DFT (r2SCAN) predicts that Sr2Cu3In (space group Fmmm) has a V/N of 24.9 Å^3/atom. DFT (r2SCAN) predicts that Li2MoSiN4 (space group I-4) has a V/N of 11.3 Å^3/atom. MS-B86bl gives the Mn-Co-Pb compound MnCo2Pb (space group Fm-3m) (-1.5% uniaxial strain along [001]) a V/N of 13.9 Å^3/atom. SCAN+rVV10 predicts that Ti3C2Si (space group P63/mmc) has a V/N of 12.0 Å^3/atom. Experiment gives it a volume of 11.96 Å³/atom (diffraction). DFT (r2SCAN) gives Pd13In5 (space group C2/m) a V/N of 16.2 Å^3/atom. SG4 gives LaYO2H2 (space group P-4m2) (1 + 1 superlattice) a V/N of 13.3 Å^3/atom. hybrid DFT (HSE06) gives the Hf-Cr-Mn compound Hf2Cr3Mn (space group R-3m) (+2.4% uniaxial strain along [11-20]) a V/N of 14.3 Å^3/atom. r²SCAN+U predicts that V4Si4O13 (space group P-1) has a V/N of 11.2 Å^3/atom.